compound; symmetry; case; method; remark; result; lab value
Ta2WS6; #12; -; r2SCAN+rVV10; -; "mean Bader charge (Ta) 2.02 e; mean Bader charge (W) 1.30 e; mean Bader charge (S) -0.89 e"; -
Na2Mg2P3O9N; P213; -; DFT-r2SCAN; -; "electrons per atom (filled shells, P 3p) 1.1; band centre from the valence band top (filled shells, P 3p) -4.96 eV; electrons per atom (filled shells, O 2p) 5.2; band centre from the valence band top (filled shells, O 2p) -2.44 eV; electrons per atom (filled shells, N 2p) 4.4; band centre from the valence band top (filled shells, N 2p) -3.75 eV"; -
Co2PdSn4; #166; +1.5% biaxial strain in the (0001) plane; DFT-PBEsol; -; lowest optical phonon at the zone centre (negative if imaginary) 89.85 cm⁻¹; -
C7H6ClNO5; #2; -; r2SCAN+rVV10; -; "energy above hull 365 meV/atom; cohesive energy 4.84 eV/atom; density 1.79 g/cm³"; -
SrFe2S6; #162; -; DFT-r2SCAN; doubtful: a missing or small moment may come from starting with too little spin, or none; formation energy -0.50 eV/atom; -
Ag3PO4; #121; -; HSE06 + SOC; -; "undoped Seebeck coefficient (a, 900 K) -472 μV/K; undoped Seebeck coefficient (c, 900 K) -877 μV/K"; -
Tl2AgZnF6; I4/mmm; -; DFT-r2SCAN; -; "calculated least direct gap 0.84 eV; calculated band gap with spin-orbit coupling 0.54 eV"; -
cubic GaP; -; Ga vacancy defect (Vac_Ga); r2SCAN with HSE06 band edges; further charges may be stable; "transition level above valence band (+3/+1) 0.31 eV; transition level below conduction band (+3/+1) 1.95 eV; transition level above valence band (-2/-3) 1.35 eV; transition level below conduction band (-2/-3) 0.92 eV"; -
La2Pt4AgSb3; P-4m2; -; DFT-r2SCAN; -; "colour CIELAB (L*) 74; colour CIELAB (a*) 0.00; colour CIELAB (b*) 0.00; colour CIELAB (C*) 0.00"; -
C-type Y2O3; -; -; rev-vdW-DF2; -; calculated band gap 4.09 eV; band gap 5.6 eV (cubic)
CoGaAlO4; #91; -; DFT-HSE06; -; calculated band gap 4.16 eV; -
Ba5Bi2OS; #123; -; r2SCAN+rVV10; -; "energy above hull 73 meV/atom; cohesive energy 4.28 eV/atom; density 5.77 g/cm³; formation energy with spin-orbit coupling -1.805 eV/atom"; -
ZnTaNbO6; #18; -; r2SCAN shifted to the HSE06 gap; -; "refractive index at long wavelengths 2.16; electronic permittivity 4.67; refractive index at 589 nm 2.21; birefringence at long wavelengths 0.079; birefringence at 589 nm 0.085; Abbe number 31"; -
Pb2V2O5(SeO3)2; #2; -; DFT-r2SCAN; -; "hole mass (at 14° from [1−1−1]) 1.9 m_e; hole mass (at 17° from [1−11]) 4.0 m_e; hole mass (at 14° from [110]) 5.2 m_e"; -
Pb2CoTeO6; R-3; +1.2% uniaxial strain along [0001]; DFT-HSE06; -; volume 12.9 Å³/atom; unstrained Pb2CoTeO6 (Fm-3m): volume 12.82 Å³/atom (diffraction)
GaAlN2; #122; antisite N on the Al sublattice (N_Al); DFT-HSE06; -; "transition level above valence band (+2/+1) 1.26 eV; transition level below conduction band (+2/+1) 2.97 eV; transition level above valence band (+1/0) 2.31 eV; transition level below conduction band (+1/0) 1.92 eV; transition level above valence band (0/-1) 2.71 eV; transition level below conduction band (0/-1) 1.52 eV"; -
TiF; #156; -; r2SCAN+U+rVV10; -; "states at the Fermi level per eV per atom of its element (Ti 3d) 0.27; states at the Fermi level per eV per atom of its element (F 2p) 0.010"; -
Mg4ZnSe5; #166; -; SevenNet-l3i5 (machine-learned potential); -; bulk modulus 66 GPa; -
Ti6RhCu; #47; -; DFT-r2SCAN; -; volume 15.8 Å³/atom; -
Sr2SnS4; #65; -; r2SCAN+rVV10; -; "elastic constant (C44) 18.8 GPa; elastic constant (C55) 35.8 GPa; elastic constant (C66) 21.2 GPa"; -
MoTaNbC3; #164; -; DFT-HSE06; -; volume 10.7 Å³/atom; -
Ba2ZnAs2; #72; -; r2SCAN+rVV10; -; "highest phonon frequency 206 cm-1; highest longitudinal phonon frequency at gamma 200 cm-1; mean phonon frequency 112 cm-1; Debye temperature of the mean phonon frequency 215 K; widest phonon gap 0 cm-1; zero point energy 20.8 meV/atom"; -
PrIn2Cl5; #62; -; r2SCAN+rVV10; -; "vibrational free energy (50 K) 20 meV/atom; vibrational free energy (100 K) 12 meV/atom; vibrational free energy (200 K) -17 meV/atom; vibrational free energy (298 K) -58 meV/atom; vibrational free energy (600 K) -227 meV/atom; vibrational free energy (1000 K) -511 meV/atom"; -
Na2ReN3; #36; -; DFT-r2SCAN; -; calculated least direct gap with spin-orbit coupling 1.94 eV; -